Simulation summary

According to r²SCAN+rVV10, CsCl-type TlMg has a least plasma energy over polarisations of 9.56 eV, a share of sunlight that a flat surface absorbs of 14 %, a plasmonic quality −ε1/ε2 at 532 nm of 0.00, a reflectance at 532 nm of 32 %, a transmittance of daylight through a film 10 nm thick of 52 % and a contrast of the reflectance between polarisations at 532 nm of 0 points. At the r²SCAN+rVV10 level, SnSrF$_4$ in P4/nmm shows a volume of 15.3 Å³/atom. At the HSE06 level, FeSi$_4$P$_4$ in P1 shows a calculated least direct gap of 2.11 eV. As measured, FeSi4P4 (P1) has a smallest direct gap of 1.29 eV (powder, diffuse reflectance). According to r²SCAN+D3, CsSbAsF$_7$ in P2$_1$ has a formation energy of -2.54 eV/atom.